Calculated properties

Q: What does HSE06 give for BaSbTeO6 (space group P312, No. 149)?
A: The theoretical Eg is 0.06 eV.

Task: estimate the r2SCAN with spin-orbit coupling result for cotunnite-type PbBr2 (space group Pnma) (on the r2SCAN+rVV10 structure).
Answer: theoretical Eg 2.90 eV
In experiments on it, the optical gap is 3.93 eV (8 K, two-photon excitation spectroscopy).

Task: estimate the MS2 result for D019 Ir3Mo ((11-20)-plane biaxial strain: -1.2%).
Answer: theoretical Eg 0.00 eV

Q: What does HSE06@PBE give for antimony selenoiodide (space group Pnma, No. 62) ((001)-plane biaxial strain: +1.5%)?
A: The theoretical Eg is 1.99 eV.
Measurements on unstrained SbSeI (Pnma) find a band gap of 1.71 eV.

Q: What does r2SCAN+rVV10 give for lead uranium sulfide (Pb2U3S8) (space group C2/m, No. 12)?
A: The theoretical Eg is 0.00 eV.

Task: estimate the r2SCAN+rVV10 result for ordered Rb0.5Li0.5Te0.5S1.5 (space group Cmcm, No. 63).
Answer: theoretical Eg 0.13 eV

Task: estimate the r2SCAN result for Cs2TeO2F4 (space group C2/m, No. 12).
Answer: theoretical Eg 3.93 eV

Q: What does HSE06 give for RbGeClF2 (space group P21/m, No. 11)?
A: The theoretical Eg is 4.45 eV.

Task: estimate the HSE06 result for the Mg-Ni-Sn compound Mg2Ni3Sn (space group P63/mmc, No. 194).
Answer: theoretical Eg 0.00 eV

Q: What does HSE06 give for the V-Au compound VAu2 (space group Cmcm, No. 63) (-1.5% biaxial (001) strain at constant perpendicular cell length)?
A: The theoretical Eg is 0.00 eV.

Q: What does r2SCAN+U give for Np2O2Cl5 (space group C2/m)?
A: The theoretical Eg is 0.00 eV.

Q: What does r2SCAN+rVV10 give for barium bismuth oxide (Ba6Bi3O2) (space group I4/mmm, No. 139)?
A: The theoretical Eg is 0.00 eV.

Q: What does HSE06 give for cesium molybdenum chloride (Cs3Mo2Cl9) (space group P63/mmc, No. 194)?
A: The theoretical Eg is 3.59 eV.

Task: estimate the TPSS result for Hf2N2Se (space group Immm, No. 71).
Answer: theoretical Eg 2.03 eV

Q: What does HSE06 give for ordered WSe1.25Te0.75 (space group P3m1, No. 156)?
A: The theoretical Eg is 0.86 eV.

Task: estimate the r2SCAN+rVV10 result for BaAl4Se7 (space group Pc).
Answer: theoretical Eg 2.88 eV

Task: estimate the HSE06 result for potassium holmium protactinium sulfide (K2Ho2PaS6) (space group C2/m, No. 12) (remark: 4f levels left out).
Answer: theoretical Eg 1.95 eV

Task: estimate the HSE06 result for Mn12O17F7 (space group P1, No. 1).
Answer: theoretical Eg 0.72 eV

Q: What does HSE06 give for Ca2Rb2H4ClF (space group I4/mmm, No. 139)?
A: The theoretical Eg is 4.15 eV.

Q: What does r2SCAN+D3(BJ)+SOC give for HfSSe (space group P3m1) (at 8 GPa) (remark: doubtful: the gap is so narrow that the bands may be crossed or inverted)?
A: The theoretical Eg is 0.12 eV.

Task: estimate the HSE06 result for arsenic selenide (space group C2/m, No. 12).
Answer: theoretical Eg 1.06 eV
Measurements on As2Se3 (phase not stated) find an optical gap of 1.78 eV (single crystal, 298 K, photon energy where absorption coefficient is 100 cm-1).

Q: What does HSE06 give for gadolinium cobalt iodide (Gd7CoI12) (space group P1, No. 1)?
A: The theoretical Eg is 0.48 eV.

Q: What does HSE06 give for Cs2AsBr5 (space group I4mm, No. 107)?
A: The theoretical Eg is 3.34 eV.

Task: estimate the r2SCAN result for MgLaSrSbO6 (space group Pc, No. 7).
Answer: theoretical Eg 4.43 eV

Task: estimate the DSH result for C14H12N2Se4 (space group P-1, No. 2) (pressurized to 2 GPa).
Answer: theoretical Eg 1.60 eV

Task: estimate the DD-r2SCANH result for VSc2AsO8 (space group I-4m2, No. 119).
Answer: theoretical Eg 5.62 eV

Q: What does r2SCAN give for the Mn-Fe compound Mn5Fe3 (space group Cmmm, No. 65)?
A: The theoretical Eg is 0.00 eV.

Task: estimate the HSE06 result for CrBr2Cl (space group C2/m).
Answer: theoretical Eg 3.00 eV

Task: estimate the HSE06 result for cobalt platinum silicide (Co4PtSi5) (space group P4/m, No. 83).
Answer: theoretical Eg 0.00 eV

Q: What does HSE06 give for Bi6MgO20As4 (space group P-1, No. 2)?
A: The theoretical Eg is 4.71 eV.

Q: What does PBEsol give for tongbaite (chrome carbide)?
A: The theoretical Eg is 0.00 eV.
As measured, it has a band gap of 0 eV (metallic, no gap).

Q: What does HSE06 give for a (101) slab of thorium germanide (Th2Ge) (space group I4/mcm, No. 140) (d_slab = 9.3 Å)?
A: The theoretical Eg is 0.00 eV.